Computed values

Eu2Zn2P3 (C2/m) by DFT-r2SCAN → volume magnetization μ0M 1.12 T, spin polarization ratio at the Fermi level 62 %
Cs2Na3LiP2 (Pm, No. 6) by DFT-r2SCAN → calculated band gap 0.9 eV
Hf2ZrO (Pnna, No. 52), (100)-oriented surface, 8.3 Å film by DFT-HSE06 → calculated band gap 0.0 eV
magnesium germanium arsenide (I-42d, No. 122) by DFT-r2SCAN → calculated smallest valence-to-conduction band separation at the same k-point 1.22 eV
MoFeRhNi (I-4m2, No. 119), (100)-oriented surface, 9.1 Å film by DFT-PBEsol → mean nearest-neighbour distance 2.503 Å, film thickness (nucleus to nucleus) 7.253 Å, shortest interatomic distance 2.415 Å
(Si0.3Te0.7)O2 glass by r2SCAN+rVV10 (remark: a learned potential made the glass; this method failed its lab check; its conductivities tend to be low) → κAF at 600 K 0.614 W/m-K
CaBiAlO4 (Cmcm, No. 63) by DFT-r2SCAN → dNN(Al–O) 1.73 Å, dNN(Bi–O) 2.21 Å, dNN(Ca–O) 2.33 Å
RbTlCO3 (C2/m, No. 12) by r2SCAN shifted to the HSE06 gap → zero-frequency electronic refractive index 1.76, electronic dielectric constant 3.09, refractive index n (λ = 589 nm) 1.80, long-wavelength birefringence 0.134, birefringence Δn at 589 nm 0.151, Vd 23
Ca2CoBiO6 (C2/m, No. 12) by DFT (LDA) → ΔEf -2.2 eV/atom
ZnGa2SeS3 (P1, No. 1), at 300 K by DFT-r2SCAN → lattice thermal conductivity 12 W/m-K, lattice contribution to thermal conductivity in the isotopically pure limit 12 W/m-K, lattice thermal conductivity κL for 100 nm grains 5.1 W/m-K, lattice thermal diffusivity 7.0 mm²/s, constant-volume heat capacity 1.72 MJ/(m³ K), heat-capacity-weighted anharmonic linewidth-to-frequency ratio in percent 1.0
Cu2ZnSiSe4 (I-4), electrons by HSE06 + spin-orbit coupling → 900 K Seebeck coefficient when doped to 1e+18 carriers per cubic centimeter -418 μV K⁻¹, 900 K Seebeck coefficient when doped to 1e+19 carriers per cubic centimeter -233 μV K⁻¹, 900 K Seebeck coefficient when doped to 1e+20 carriers per cubic centimeter -123 μV K⁻¹
CdGaSbSe (R3m, No. 160), Si substitutional on Ga by r2SCAN+rVV10 with HSE06 band edges → charge-state transition level (0/+) referenced to the VBM 0.96 eV, charge-state transition level (0/+) under the CBM 0.01 eV
Na3Mn2BiO6 (C2/m, No. 12), at 15 GPa by DFT-r2SCAN → calculated direct band gap 1.286 eV
Cu3SnO5 (C2/c, No. 15) by r2SCAN+U (remark: the magnetic order is undecided) → maximum local moment m_max 0.69 μ_B, volume magnetization μ0M 0.00 T, ferromagnetic stabilization energy relative to the lowest competing magnetic order -14 meV per magnetic atom
AuCu3-type YbIn3 by DFT-r2SCAN → Im ε_inter at ħω = 0.5 eV 75, Im ε_inter at ħω = 0.75 eV 106, Im ε_inter at ħω = 1 eV 74, Im ε_inter at ħω = 1.25 eV 58, Im ε_inter at ħω = 1.5 eV 55, Im ε_inter at ħω = 2 eV 22
Ag2SbXeF11 (C2/c) by r2SCAN+rVV10 → density ρ 4.89 g/cm3, energy relative to the most stable decomposition products -1 meV/atom, E_coh 2.94 eV/atom
Ca3Zn4Al7 (C2/m, No. 12) by DFT-r2SCAN → product of resistivity and electron mean free path along the least favourable axis 23.0 ×10⁻¹⁶ Ω m²
VNbMoMn (P42/mmc, No. 131) by DFT-r2SCAN (remark: doubtful: a missing or small moment may come from starting with too little spin, or none) → N(E) within ~0.2 eV of EF 0.700 states/eV per atom
YMnPdSi2 (I-4m2, No. 119) by PET-OMat-S (machine-learned potential) → volume per atom 17 Å³/atom
Sc14HfIn (P4/mmm) by DFT-r2SCAN → magnitude of the In quadrupole coupling constant 1.98 MHz, highest ν_NQR(In) 0.331 MHz
CaAu3Ga (Pa-3), (110) surface, ending in Au over Ca2Ga (out of Ca2Ga2) and Au by DFT-r2SCAN → work function φ 3.6 eV
La2Y2Ge2O (I4/mmm) by DFT-PBEsol → Hill-averaged shear modulus GH 41.81 GPa, VRH Young's modulus 107.0 GPa, C11 162.7 GPa, C12 53.10 GPa, C13 40.07 GPa, C33 138.8 GPa
aluminum oxide (P-31c, No. 163) by DFT-r2SCAN → B/G 1.49, longitudinal wave velocity 10.2 km s⁻¹, vt 6.09 km s⁻¹, average sound velocity 6.74 km s⁻¹, Debye temperature θD 967 K, minimum phonon thermal conductivity 2.9 W/m-K; vs observed: Al2O3 (R-3c): transverse speed of sound 6.373 km/s (polycrystal, Lucalox); Al2O3 (hexagonal, R-3c): Debye temperature 1030 K; Al2O3 (sapphire, R-3c): longitudinal speed of sound 11.1 km/s (single crystal)
bismuth tetratitanate (C2/m, No. 12) by Meep, on r2SCAN with the gap of HSE06 → efficiency η of a metalens zone (λ = 532 nm) 56.6 %
Cu2CdGeSe4 (Pmn21), Sb on Ge's site by r2SCAN with HSE06 band edges → luminescence band width at 300 K for capture of a hole by the defect with charge 0 0.21 eV
RbSrUO4 (I4mm, No. 107) by r2SCAN+U → conduction-band density-of-states effective mass 6.8 mₑ, effective conduction band density of states (300 K) 4.4e+20 cm^-3, gap to the next-higher conduction band in the same spin channel 0.00 eV, DOS effective mass m*_DOS (holes) 31 mₑ, Nv at 300 K 4.4e+21 cm^-3, spacing between the uppermost valence band and the next one of like spin 1.26 eV
Li5TaO5 (C2/m), at 300 K by DFT-r2SCAN → median phonon mean free path for heat conduction 17 nm, median group velocity of heat-carrying phonons 3.5 km s⁻¹, median lifetime of heat-carrying phonons 4.4 ps
yttrium orthoaluminate (Pmc21, No. 26) by DFT-r2SCAN → Raman shift Δν̃ of the most intense peak 143 1/cm, area percentage of the strongest Raman peak 20, scattering efficiency of the most intense Raman band 16 ×10⁻⁹ per cm per sr, total Raman scattering efficiency 81 ×10⁻⁹ per cm per sr, orientationally averaged clamped-ion permittivity 3.70; vs observed: YAlO3 (orthorhombic distorted perovskite (Pbnm), Pnma): electronic permittivity 3.677 (single crystal, along a, 300 K, spectroscopic ellipsometry)
CaLa2Cu4Si4 (Immm, No. 71) by DFT-r2SCAN (remark: metallic, and in good metals electrons carry most of the heat) → B/G 1.77, longitudinal wave velocity 5.46 km s⁻¹, vt 3.10 km s⁻¹, average sound velocity 3.45 km s⁻¹, Debye temperature θD 384 K, minimum phonon thermal conductivity 0.91 W/m-K
C4H6O3 (P21/c, No. 14) by r2SCAN+rVV10 → volume per atom 8 Å³/atom; vs observed: volume 8.72 Å³/atom (110 K, diffraction)
Dy2Pd2In (P4/mbm, No. 127), (110)-oriented surface, top layer half a plane of In, then Dy by DFT-r2SCAN → surface energy σ 1.4 J/m^2
Ca2CrN3 (P-1) by DFT-HSE06 → calculated smallest valence-to-conduction band separation at the same k-point 2.14 eV, calculated fundamental gap including spin–orbit effects 2.04 eV